Computed values

At the PBE+D3(BJ) level, a nanosheet of BiSbTe3 (double layer, interlayer rotation 180°, Te–Te eclipsed across the interface) shows a bilayer binding energy of 0.236 J/m².
According to PW91, In (I4/mmm) has a volume per atom of 27.4 Å³ per atom. Measurements on it find a volume of 25.49 Å³/atom (diffraction).
At the PBE+U level, cubic MnZnCo4O8 (F-43m, no. 216) shows a maximum atom-resolved spin moment of 4.500 μB.
According to DD-RSH-CAM with spin-orbit coupling, rhombohedral MgAl2Se4 (R-3m, no. 166) has a calculated energy gap of 2.55 eV.